galena (PbS): theory against experiment

### Debye temperature
| source | value | notes |
|---|---|---|
| MACE-MPA-0 (machine-learned potential) | 205.2 K | calculated |
| AM05 | 227.8 K | calculated |
| HSEsol | 240 K | calculated |
| PBE0 | 234 K | calculated |
| r2SCAN0 | 237 K | calculated |
| PBE | 224.1 K | calculated |
| PBEsol | 232.3 K | calculated |
| revPBE | 215 K | calculated |
| optB88-vdW | 224.7 K | calculated |
| SevenNet-l3i5 (machine-learned potential) | 204.4 K | calculated |
| LDA | 237.4 K | calculated |
| r2SCAN | 230.8 K | calculated |
| HSE06 | 232.5 K | calculated |
| RPBE | 217.1 K | calculated |
| expt. | 227 K | cubic, single crystal |
| expt. | 225 K | NaCl type, calorimetric |
| expt. | 229 K | rock salt, 300 K |
| expt. | 228 K | - |

### Entropy at 300 K
| source | value | notes |
|---|---|---|
| PBEsol | 89.58 J/(K mol PbS) | calculated |
| PET-OMAD-S (machine-learned potential) | 92.4 J/(K mol PbS) | calculated |
| LDA | 87.64 J/(K mol PbS) | calculated |
| expt. | 91.2 J/(mol K) | standard entropy, 298.15 K, evaluated compilation |
| expt. | 91.34 J/(mol K) | standard entropy, single crystal, 298.15 K |
| expt. | 91 J/(mol K) | standard entropy, 298 K |
| expt. | 21.84 cal/(mol K) | standard entropy, galena, 298.15 K |

### Direct gap
| source | value | notes |
|---|---|---|
| LDA | 0.18 eV | calculated |
| WC | 0.31 eV | calculated |
| GW (G0W0@PBEsol) | 0.62 eV | calculated |
| r2SCAN | 0.69 eV | calculated |
| HSE06, corrected for spin-orbit coupling | 0.35 eV | calculated |
| GLLB-SC, on the r2SCAN+rVV10 structure | 1.05 eV | calculated |
| LC-ωPBE, on the r2SCAN+rVV10 structure | 4.66 eV | calculated |
| PBEsol-1/2, on the r2SCAN+rVV10 structure | 1.80 eV | calculated |
| LC-ωPBE | 4.66 eV | calculated |
| optB86b-vdW | 0.38 eV | calculated |
| mBJ | 1.19 eV | calculated |
| PBE0 | 1.37 eV | calculated |
| GW (G0W0@r2SCAN) | 0.92 eV | calculated |
| TASK, on the r2SCAN+rVV10 structure | 1.42 eV | calculated |
| expt. | 0.41 eV | smallest direct gap, rocksalt, 300 K |

### Pressure slope of the gap
| source | value | notes |
|---|---|---|
| r2SCAN+rVV10 | -63.7 meV/GPa | calculated |
| expt. | -91.5 meV/GPa | conduction minimum at L |

### Static dielectric constant
| source | value | notes |
|---|---|---|
| r2SCAN+D3 | 212 | calculated |
| r2SCAN+rVV10 | 193.4 | calculated |
| HSEsol | 218 | calculated |
| revPBE+D3 | 114 | calculated |
| r2SCAN and r2SCAN+rVV10 | 193 | calculated |
| PBE+D3 | 141 | calculated |
| r2SCAN+D4 | 257 | calculated |
| HSE06+D3 | 130 | calculated |
| expt. | 169 | 298 K |
| expt. | 175 | Lyddane-Sachs-Teller relation with measured phonon frequencies |

### TO phonon
| source | value | notes |
|---|---|---|
| r2SCAN | 41.4 cm⁻¹ | calculated |
| PET-MAD, harmonic, on a structure that the potential relaxed and DFT didn't | 73.5 cm⁻¹ | calculated |
| r2SCANh | 32.2 cm⁻¹ | calculated |
| SCAN | 31.7 cm⁻¹ | calculated |
| AM05 | 59.1 cm⁻¹ | calculated |
| optB88-vdW | 61.1 cm⁻¹ | calculated |
| HSE06 | 37.9 cm⁻¹ | calculated |
| PBE0 | 28.8 cm⁻¹ | calculated |
| LDA | 77.6 cm⁻¹ | calculated |
| PBEsol | 72.3 cm⁻¹ | calculated |
| rev-vdW-DF2 | 66.5 cm⁻¹ | calculated |
| PBE | 42.4 cm⁻¹ | calculated |
| optB86b-vdW | 69.9 cm⁻¹ | calculated |
| HSEsol | 58.7 cm⁻¹ | calculated |
| expt. | 67 cm⁻¹ | NaCl type, 77 K |